Q: What does PBEsol+DMFT at 600 K give for cubic SrRhO3 (double counting: following, kelvin: 600)?
A: The magnetic-ion contribution to the states at the poorer edge of the DMFT gap (0 if there is no gap or a wide band sets it) is 0.0 % and the electronic heat capacity coefficient by DMFT is 18.5 mJ/(mol K²).

Q: What does PBEsol+DMFT at 600 K give for LiCo4O8 (F-43m) (double counting: following, kelvin: 600)?
A: The magnetic-ion contribution to the states at the poorer edge of the DMFT gap (0 if there is no gap or a wide band sets it) is 0.0 % and the electronic heat capacity coefficient by DMFT is 100 mJ/(mol K²).

Task: estimate the PBEsol+DMFT at 600 K with a fixed double counting result for Ti5GaSb2 (No. 140).
Answer: magnetic-ion contribution to the states at the poorer edge of the DMFT gap (0 if there is no gap or a wide band sets it) 0.0 % and electronic heat capacity coefficient by DMFT 16.0 mJ/(mol K²)

Q: What does PBEsol+DMFT at 600 K with a fixed double counting give for RbNi2S2 (No. 139) (double counting: fixed, kelvin: 600)?
A: The magnetic-ion contribution to the states at the poorer edge of the DMFT gap (0 if there is no gap or a wide band sets it) is 0.0 % and the electronic heat capacity coefficient by DMFT is 30.5 mJ/(mol K²).

Q: What does PBEsol+DMFT at 600 K give for LaFeBr (No. 164) (double counting: following, kelvin: 600)?
A: The magnetic-ion contribution to the states at the poorer edge of the DMFT gap (0 if there is no gap or a wide band sets it) is 0.0 % and the electronic heat capacity coefficient by DMFT is 19.2 mJ/(mol K²).

Task: estimate the PBEsol+DMFT at 600 K with a fixed double counting result for pentlandite-type Co8RuS8.
Answer: magnetic-ion contribution to the states at the poorer edge of the DMFT gap (0 if there is no gap or a wide band sets it) 0.0 % and electronic heat capacity coefficient by DMFT 31 mJ/(mol K²)

Q: What does PBEsol+DMFT at 600 K with a fixed double counting give for Ti5SiBi2 (No. 140) (double counting: fixed, kelvin: 600)?
A: The magnetic-ion contribution to the states at the poorer edge of the DMFT gap (0 if there is no gap or a wide band sets it) is 0.0 % and the electronic heat capacity coefficient by DMFT is 21.6 mJ/(mol K²).

Task: estimate the PBEsol+DMFT at 600 K result for Li2RuO3 (C2/m).
Answer: magnetic-ion contribution to the states at the poorer edge of the DMFT gap (0 if there is no gap or a wide band sets it) 0.0 % and electronic heat capacity coefficient by DMFT 36.6 mJ/(mol K²)

Q: What does PBEsol+DMFT at 600 K give for Li5Ni3O8 (R-3m) (double counting: following, kelvin: 600)?
A: The magnetic-ion contribution to the states at the poorer edge of the DMFT gap (0 if there is no gap or a wide band sets it) is 0.0 % and the electronic heat capacity coefficient by DMFT is 45 mJ/(mol K²).

Task: estimate the PBEsol+DMFT at 600 K result for BaLa2Ti2O7 (No. 139) (double counting: following, kelvin: 600).
Answer: magnetic-ion contribution to the states at the poorer edge of the DMFT gap (0 if there is no gap or a wide band sets it) 0.0 % and electronic heat capacity coefficient by DMFT 24 mJ/(mol K²)

Task: estimate the PBEsol+DMFT at 600 K result for distrontium rhodate (Sr2RhO4) (No. 64) (double counting: following, kelvin: 600).
Answer: magnetic-ion contribution to the states at the poorer edge of the DMFT gap (0 if there is no gap or a wide band sets it) 0.0 % and electronic heat capacity coefficient by DMFT 21.0 mJ/(mol K²)
Measurements on Sr2RhO4 (I41/acd) find a Sommerfeld coefficient of 17.71 mJ/(mol K²) (from 1.5 to 7 K, from the heat capacity, on a single crystal).

Q: What does PBEsol+DMFT at 600 K give for K2NiF4-type distrontium ruthenate (Sr2RuO4) (double counting: following, kelvin: 600)?
A: The magnetic-ion contribution to the states at the poorer edge of the DMFT gap (0 if there is no gap or a wide band sets it) is 0.0 % and the electronic heat capacity coefficient by DMFT is 21.0 mJ/(mol K²).
Experiment gives Sr2RuO4 (K2NiF4-type, I4/mmm) a Sommerfeld coefficient of 38.99 mJ/(mol K²) (specific heat).

Task: estimate the PBEsol+DMFT at 600 K result for rutile vanadium dioxide (VO2) (No. 136) (double counting: following, kelvin: 600).
Answer: magnetic-ion contribution to the states at the poorer edge of the DMFT gap (0 if there is no gap or a wide band sets it) 0.0 % and electronic heat capacity coefficient by DMFT 21.6 mJ/(mol K²)

Q: What does PBEsol+DMFT at 600 K give for rhombohedral perovskite LaNiO3 (double counting: following, kelvin: 600)?
A: The magnetic-ion contribution to the states at the poorer edge of the DMFT gap (0 if there is no gap or a wide band sets it) is 0.0 % and the electronic heat capacity coefficient by DMFT is 11.5 mJ/(mol K²).
Experimentally, LaNiO3 (R-3c) has a Sommerfeld coefficient of 11.7 mJ/(mol K²) (on a single crystal).

Q: What does PBEsol+DMFT at 600 K with a fixed double counting give for Ti5VIr2 (P-4m2) (double counting: fixed, kelvin: 600)?
A: The magnetic-ion contribution to the states at the poorer edge of the DMFT gap (0 if there is no gap or a wide band sets it) is 0.0 % and the electronic heat capacity coefficient by DMFT is 29.6 mJ/(mol K²).

Q: What does PBEsol+DMFT at 600 K with a fixed double counting give for Heusler Ni2TiGa (Fm-3m) (double counting: fixed, kelvin: 600)?
A: The magnetic-ion contribution to the states at the poorer edge of the DMFT gap (0 if there is no gap or a wide band sets it) is 0.0 % and the electronic heat capacity coefficient by DMFT is 10.4 mJ/(mol K²).

Q: What does PBEsol+DMFT at 600 K with a fixed double counting give for Ni5Ga2Te4 (No. 164)?
A: The magnetic-ion contribution to the states at the poorer edge of the DMFT gap (0 if there is no gap or a wide band sets it) is 0.0 % and the electronic heat capacity coefficient by DMFT is 15 mJ/(mol K²).

Q: What does PBEsol+DMFT at 600 K give for barium rhodate (BaRhO3) (No. 194) (double counting: following, kelvin: 600)?
A: The magnetic-ion contribution to the states at the poorer edge of the DMFT gap (0 if there is no gap or a wide band sets it) is 0.0 % and the electronic heat capacity coefficient by DMFT is 9.5 mJ/(mol K²).

Q: What does PBEsol+DMFT at 600 K with a fixed double counting give for CoTi2S4 (No. 227) (double counting: fixed, kelvin: 600)?
A: The magnetic-ion contribution to the states at the poorer edge of the DMFT gap (0 if there is no gap or a wide band sets it) is 0.0 % and the electronic heat capacity coefficient by DMFT is 64.4 mJ/(mol K²).

Q: What does PBEsol+DMFT at 600 K with a fixed double counting give for Ti5AlSb2 (No. 140) (double counting: fixed, kelvin: 600)?
A: The magnetic-ion contribution to the states at the poorer edge of the DMFT gap (0 if there is no gap or a wide band sets it) is 0.0 % and the electronic heat capacity coefficient by DMFT is 17.6 mJ/(mol K²).

Q: What does PBEsol+DMFT at 600 K with a fixed double counting give for NiTa3S6 (P63/mcm) (double counting: fixed, kelvin: 600)?
A: The magnetic-ion contribution to the states at the poorer edge of the DMFT gap (0 if there is no gap or a wide band sets it) is 0.0 % and the electronic heat capacity coefficient by DMFT is 36 mJ/(mol K²).

Task: estimate the PBEsol+DMFT at 600 K result for SrNbO3 (Pnma).
Answer: magnetic-ion contribution to the states at the poorer edge of the DMFT gap (0 if there is no gap or a wide band sets it) 0.0 % and electronic heat capacity coefficient by DMFT 5.5 mJ/(mol K²)

Task: estimate the PBEsol+DMFT at 600 K result for α-titanium monoxide (TiO).
Answer: magnetic-ion contribution to the states at the poorer edge of the DMFT gap (0 if there is no gap or a wide band sets it) 0.0 % and electronic heat capacity coefficient by DMFT 1.60 mJ/(mol K²)